Computed values

Q: What does r2SCAN+rVV10 give for triclinic KYGe2Br8 in No. 2?
A: The volume is 33.5 Å³/atom.

Task: estimate the r2SCAN+rVV10 result for orthorhombic LaTe3 in No. 63.
Answer: mean surface energy of the equilibrium shape 0.35 J/m², share of the equilibrium shape on its main form of face 58 %, flatness of the equilibrium shape 3.14, elongation of the equilibrium shape 1, sphericity of the equilibrium shape 0.74 and formation energy of a 5 nm particle -1.140 eV per atom

Q: What does HSE06 give for CdP2 in I4122?
A: The electronic permittivity is 9.25, the refractive index is 3.04, the birefringence is 0.309, the reflectance below the gap is 0.255 and the electronic polarisability is 11.8 Å³ per formula unit.
When CdP2 (P43212) is measured, the refractive index is 3.422 (single crystal, at 632.8 nm, in the basal plane, 293 K). When CdP2 (tetragonal) is measured, the electronic permittivity is 8.1 (single crystal, in the basal plane, 300 K, infrared reflectivity oscillator fit).

Q: What does Boltzmann equation in r2SCAN, with S's mass set to 79 give for CuMnGaS3 in Cm (temperature: 300, mass of: S, mass: 79.0) (remark: without scattering by spins)?
A: The lattice thermal conductivity along b at 300 K by the Boltzmann equation in r2SCAN, with one element's mass changed is 7.41 W/(m K) and the lattice thermal conductivity along c at 300 K by the Boltzmann equation in r2SCAN, with one element's mass changed is 6.15 W/(m K).

Task: estimate the r2SCAN result for Mg8Ga3Ge2 in Cmmm.
Answer: mean Bader basin volume (Mg) 7.6 Å³, mean Bader basin volume (Ga) 38.6 Å³ and mean Bader basin volume (Ge) 47.8 Å³

Q: What does r2SCAN give for orthorhombic MoCr5 in No. 65?
A: The bulk modulus is 127 GPa.

Task: estimate the HSE06 result for an indium dopant on a hafnium site (In_Hf) in a-Hf33.33O66.67 (site average) (remark: this method missed its lab check; a learned potential made the glass).
Answer: vertical level above valence band (charge 0 to -1) 2.62 eV, vertical level below conduction band (charge 0 to -1) 2.99 eV, vertical level above valence band (charge -2 to -1) 3.06 eV, vertical level below conduction band (charge -2 to -1) 2.56 eV, vertical level above valence band (charge -2 to -3) 5.31 eV and vertical level below conduction band (charge -2 to -3) 0.31 eV

Task: estimate the r2SCAN+rVV10 result for triclinic C24H12Cl4N4O2S8 in No. 2.
Answer: plasma frequency 1.02 eV, rms Fermi velocity 2.32 ×10⁵ m/s, resistivity times mean free path 118 ×10⁻¹⁶ Ω m², lowest plasma frequency 0.05 eV, highest plasma frequency 1.74 eV and resistivity times mean free path along best axis 41.4 ×10⁻¹⁶ Ω m²

Q: What does r2SCAN give for rhombohedral ScZrNS in No. 160?
A: The field gradient Vzz (S) is 2.55 ×10²¹ V/m², the field gradient's asymmetry (S) is 0.00, the quadrupole coupling size (S) is 4.28 MHz and the highest NQR line (S) is 2.14 MHz.

Q: What does r2SCAN+rVV10 give for monoclinic C16H14N2OS in No. 4?
A: The elastic constant (C44) is 4.0 GPa, the elastic constant (C55) is 2.6 GPa, the elastic constant (C66) is 6.9 GPa, the elastic constant (C15) is 0.3 GPa, the elastic constant (C25) is 0.8 GPa and the elastic constant (C35) is -1.3 GPa.

Task: estimate the HISS+SOC result for monoclinic LaGaSe2 in No. 4 (pressure: 1 GPa).
Answer: volume 24.6 Å³/atom

Q: What does HSE06 give for O on N's site next to S on N's site in wurtzite AlN in P63mc?
A: The metastable transition level above valence band (+2/+1) is 4.30 eV, the metastable transition level below conduction band (+2/+1) is 1.29 eV, the metastable transition level above valence band (+1/0) is 4.29 eV and the metastable transition level below conduction band (+1/0) is 1.31 eV.

Q: What does r2SCAN with HSE06 band edges give for an oxygen dopant on a nitrogen site (O_N) in monoclinic YSc5N6 in No. 12 (Wyck. 4i, x/a = 0.26, y/b = 0, z/c = 0.74) (remark: further charges may be stable; Its formation energy is below zero at every Fermi level, so either the crystal takes up this defect in bulk, or a competing phase that would limit it isn't listed)?
A: The transition level above valence band (+1/0) is 0.95 eV and the transition level below conduction band (+1/0) is 0.00 eV.

Q: What does r2SCAN+rVV10 give for AgGeSiTe4 in C2/m?
A: The density is 5.50 g/cm³, the energy above competing phases is 30 meV/atom, the cohesive energy is 3.20 eV/atom and the states at Fermi level is 0.14 per eV per atom.

Q: What does r2SCAN+rVV10 give for rhombohedral Pb2Se3 in No. 167 (remark: doubtful: the cell's symmetry or starting geometry may have kept it from a lower structure)?
A: The density of states within about 0.2 eV of the Fermi level is 0.837 states/eV per atom.

Task: estimate the r2SCAN with HSE06 band edges result for a lithium dopant on a strontium site (Li_Sr) in δ-SrSiO3 (Wyckoff position 2i (0.41, 0.77, 0.35), at the chemical potential limit that most favours the defect) (remark: further charges may be stable).
Answer: formation energy with Fermi level in mid gap 0.48 eV

Q: What does r2SCAN+rVV10 give for monoclinic YBi4S7 in No. 8?
A: The elastic constant (C11) is 64.2 GPa, the elastic constant (C12) is 48.7 GPa, the elastic constant (C13) is 30.5 GPa, the elastic constant (C22) is 81.9 GPa, the elastic constant (C23) is 26.5 GPa and the elastic constant (C33) is 55.8 GPa.

Q: What does HSE06 give for Na8Bi2Se in Immm?
A: The computed least direct gap is 0.35 eV and the computed band gap with spin-orbit coupling is 0.00 eV.

Q: What does r2SCAN give for YPt2Sn in Cmcm?
A: The field gradient Vzz (Y) is 5.82 ×10²¹ V/m², the field gradient's asymmetry (Y) is 0.27, the field gradient Vzz (Sn) is 11.7 ×10²¹ V/m² and the field gradient's asymmetry (Sn) is 0.02.

Task: estimate the r2SCAN with spin–orbit coupling result for monoclinic Rb2SrCeBr8 in No. 10.
Answer: valence spin splitting 0.00 meV, valence spin splitting coefficient α 0.00 eV Å, conduction spin splitting 0.00 meV and conduction spin splitting coefficient α 0.00 eV Å

Q: What does r2SCAN give for orthorhombic AgAu2 in No. 63?
A: The volume is 17.4 Å³/atom.

Q: What does r2SCAN with spin–orbit coupling give for holes in orthorhombic Sr2AuN in No. 63 (remark: The undoped crystal's own electrons and holes change the coefficient by 10 μV/K or more up to 10²⁰ per cm³ at 300 K, up to 10²⁰ at 600 K and up to 10²¹ at 900 K, and the second set's often at heavier doping and lower temperature too. Those values, of which some even have their sign reversed, hang on the gap, and on giving electrons and holes the same relaxation time. r2SCAN can close a real gap)?
A: The Seebeck coefficient at 600 K (doping 1e+18 per cm³) is -44 μV/K, the Seebeck coefficient at 600 K (doping 1e+19 per cm³) is -39 μV/K and the Seebeck coefficient at 600 K (doping 1e+21 per cm³) is 54 μV/K.

Task: estimate the r2SCAN result for the 121Sb Mössbauer spectrum of Sc2Zr2SbAs in I4mm.
Answer: isomer shift against InSb (Sb) 2.13 mm/s, quadrupole coupling (Sb) -0.84 mm/s, field gradient Vzz (Sb) 1.92 ×10²¹ V/m² and field gradient's asymmetry (Sb) 0.00

Task: estimate the r2SCAN result for orthorhombic YRh2Zn10 in No. 69.
Answer: colour CIELAB (L*) 83, colour CIELAB (a*) -1, colour CIELAB (b*) 5 and colour CIELAB (C*) 5

Q: What does r2SCAN+SOC give for the neutral selenium vacancy (V_Se) (next to 1 Ta and 2 W) in a sheet of TaWS2Se2 (pure-element reservoirs, 36-atom supercell) (remark: doubtful: it includes the strain energy of another functional's geometry)?
A: The defect formation energy is 2.66 eV.

Q: What does r2SCAN+rVV10 give for orthorhombic Te2SO7 in No. 31?
A: The elastic constant (C11) is 82.9 GPa, the elastic constant (C12) is 43.7 GPa, the elastic constant (C13) is 23.3 GPa, the elastic constant (C22) is 58.7 GPa, the elastic constant (C23) is 15.6 GPa and the elastic constant (C33) is 56.7 GPa.

Q: What does r2SCAN+rVV10 give for triclinic C10H16ClN3O3 in No. 2?
A: The hole mass (at 22° from [110]) is 2.9 m_e, the hole mass (at 23° from [1−1−1]) is 3.8 m_e and the hole mass (at 13° from c) is 14 m_e.

Q: What does r2SCAN+rVV10 give for tetragonal ZnGa3Sb4 in No. 121?
A: The band centre from the Fermi level (filled shells, Sb 5s) is -9.03 eV, the electrons per atom (filled shells, Sb 5p) is 3.5 and the band centre from the Fermi level (filled shells, Sb 5p) is -2.33 eV.

Task: estimate the r2SCAN result for tetragonal Hf6ZnAl in No. 123.
Answer: states at the Fermi level per eV per atom of its element (Hf 5d) 0.98, states at the Fermi level per eV per atom of its element (Zn 3d) 0.016 and states at the Fermi level per eV per atom of its element (Al 3p) 0.17

Q: What does r2SCAN give for monoclinic Fe2CoPt2 in No. 12?
A: The nearest neighbours (Fe–Co) is 2.59 Å and the nearest neighbours (Fe–Pt) is 2.61 Å.

Task: estimate the r2SCAN result for monoclinic La5Co2Cu5 in No. 12.
Answer: resistivity times mean free path along worst axis 34.2 ×10⁻¹⁶ Ω m²

Task: estimate the r2SCAN+rVV10 result for I4/mmm Ca4P2O(001) on Fd-3m Si(110), fit 4.
Answer: work of separation 1.28 J/m², shortest distance across 2.33 Å and interface dipole -2.68 eV